Computed values

Hf2Ni [I4/mcm] / DFT (r2SCAN) / ρλ along the worst axis 33.2 ×10⁻¹⁶ Ω m²
cubic Co₇Ni₉ [Pm-3m, No. 221] / DFT (r2SCAN) / colour parameter L* 82 / CIELAB a* -2 / CIELAB yellow-blue coordinate b* -1 / C* 2
In2AlP2As [Cm] / DFT (PBEsol) / V/N 24 Å^3/atom
trigonal Cr₃HfTi₂N₆ [P3m1, No. 156], neutral N-site vacancy (site 5 of 6), 48-atom cell, chemical potentials of the pure elements / DFT (PBEsol) / ΔEf 2.9 eV
amorphous 97.4SiO₂·2.6Li₂O / r2SCAN+rVV10 (remark: a learned potential made the glass) / density (d) 2.250 g/cc / Young's modulus (Y) 67.443 GPa / mean cationic coordination number ⟨CN⟩ 3.976 / average bond length d_avg 1.636 angstrom / E_form -2.947 eV/atom
cubic FeNbTe [F-43m, No. 216] / r2SCAN+rVV10 / G-modulus 54 GPa / Young's modulus (Y) 145 GPa
cubic Fr₂TeCl₆ [Fm-3m, No. 225], (110) in-plane biaxial strain of +2.4% / LAK / strong-absorption onset (α = 10 μm⁻¹) 3.213 eV / optical reflectance for 589 nm light 12.83 % / optical constant n at 589 nm 2.116 / imaginary refractive index (589 nm) 0.000 / optical constant n at 193 nm 0.280 / imaginary refractive index (193 nm) 0.633
β-RuP4 [P-1], (22-1) surface, ending in 2 P over Ru3P8, from the bulk band edges / hybrid DFT (HSE06) / valence band maximum below the vacuum level 5.7 eV
tetragonal Ta₄NiGa [P4/mcc, No. 124] / DFT (r2SCAN) / mean Bader effective charge QB of Ta 0.63 e / mean Bader effective charge QB of Ni -1.39 e / mean Bader effective charge QB of Ga -1.11 e
orthorhombic oxygen difluoride (OF₂) [Imm2, No. 44], (103) facet / r2SCAN+rVV10 / surface energy 0.1 J/m²
rhombohedral VMnRu₄Si₂ [R-3m, No. 166] / DFT (r2SCAN) (remark: metallic, and in good metals electrons carry most of the heat) / ratio of bulk to shear moduli (K/G) 2.07 / speed of longitudinal sound waves 6.86 km/s / transverse speed of sound 3.72 km/s / average acoustic velocity 4.15 km/s / Debye temperature 527 K / lower limit of lattice thermal conductivity 1.5 W m-1 K-1
cubic Fe₃Sn [Pm-3m, No. 221] / DFT (r2SCAN) / 400–700 nm absorption cross section per volume of a sphere in water in the small-particle limit 21 μm²/μm³ / 700–1350 nm absorption cross section per volume of a sphere in water in the small-particle limit 5.0 μm²/μm³
Cs3CuBr5 [Ibam] / r2SCAN+rVV10 / V/N 38 Å^3/atom
rhombohedral NaSnAs [R-3m, No. 166] / r2SCAN+rVV10 (remark: doubtful: the gap is so narrow that the bands may be crossed or inverted) / calculated Eg 0.1 eV; vs expt.: NaSnAs (P63mc): band gap 0.65 eV (powder, diffuse reflectance)
orthorhombic Ba₆Hf₃ZrO₁₄ [Amm2, No. 38] / MACE-MPA-0 (machine-learned potential) / polycrystalline transverse sound velocity 3.073 km/s / elastic Debye temperature θD 401.4 K
hexagonal AuZn [P-6m2, No. 187], in the AuAl lattice / rev-vdW-DF2 / min. optical phonon freq. at Γ (imag. as negative) 148.9 cm⁻¹
tetragonal Rb₂PdF₅ [P4/mmm, No. 123] / DFT (r2SCAN) / c-axis hole effective mass 0.17 mₑ
tetragonal dilithium telluride (Li₂Te) [P4/nmm, No. 129] / DFT (LDA) / calculated Eg 1.9 eV
tetragonal Hf₂Rh₄Pd₂B [I4/mmm, No. 139] / DFT (r2SCAN) / dNN(Rh–B) 2.05 angstrom / dNN(Pd–B) 2.07 angstrom / dNN(Hf–Rh) 2.83 angstrom
triclinic BaAu₂SnSeS₃ [P1, No. 1], calculated at 300 K / r2SCAN+rVV10 / median vg (heat carriers, highest-κ direction) 0.97 km/s / median lifetime of heat-carrying phonons along the direction of highest thermal conductivity 10 ps
tetragonal CoPt₄Ge₃ [I4/mmm, No. 139], in the CoPt₄Cu₃ lattice / BLYP / net magnetization 0.0 μB per atom
orthorhombic BaIrSi₂ [C222₁, No. 20] / DFT (r2SCAN) / ρλ along the worst axis 79.6 ×10⁻¹⁶ Ω m²
amorphous B₄₃C₂₆N₉H₂₂ (density 2.333 g/cm³) / r2SCAN+rVV10 (remark: a learned potential made the glass) / Young's modulus (Y) 261.916 GPa / ⟨CN⟩ 4.121 / average bond length d_avg 1.616 angstrom / E_form 0.052 eV/atom / scalar pressure 10.592 GPa
tetragonal Ga₂S₂Te [I4₁md, No. 109], ε_[100] = -1.5%, uniaxial / HSE03 / calculated Eg 2.8 eV
triclinic C₁₄H₁₃ClN₂PdS [P-1, No. 2] / r2SCAN+rVV10 / E_above_hull 259 meV per atom / cohesive energy per atom 4.91 eV/atom / theoretical density 1.94 g/cc
Cd2Sb2O7 [Fd-3m], (211) surface / DFT (r2SCAN) / surface energy 1.8 J/m²
tetragonal Nb₅Te₄ [I4/m, No. 87], isolated Ta impurity / DFT (r2SCAN) (remark: it replaces Nb) / solution energy at the solubility limit 0.23 eV / change in volume on solute incorporation 0.4 Å³ per solute atom
tetragonal K₂Mg₂AsP [P4mm, No. 99], substitutional O on the As site, optimal growth conditions for forming the defect / r2SCAN+rVV10 with HSE06 band edges / midgap formation energy 1.55 eV
Sc4Rh2Pd3 [P-3m1] / DFT (r2SCAN) / 400–700 nm absorption cross section per volume of a sphere in water in the small-particle limit 20 μm²/μm³ / 700–1350 nm absorption cross section per volume of a sphere in water in the small-particle limit 5.8 μm²/μm³
hexagonal Co(10-10) grown on orthorhombic Mg₂SiO₄(100) / r2SCAN+rVV10 (remark: this method failed a lab check: work of separation) / W_sep 1.13 J/m²
orthorhombic Ba₂InSi [Amm2, No. 38] / DFT (r2SCAN) / bulk modulus B 26 GPa
tetragonal Mg₄Rh₃Zn [I4/mmm, No. 139] / DFT (r2SCAN) / intensity reflection coefficient at 450 nm 51 % / intensity reflection coefficient at 550 nm 63 % / intensity reflection coefficient at 633 nm 69 % / intensity reflection coefficient at 650 nm 69 %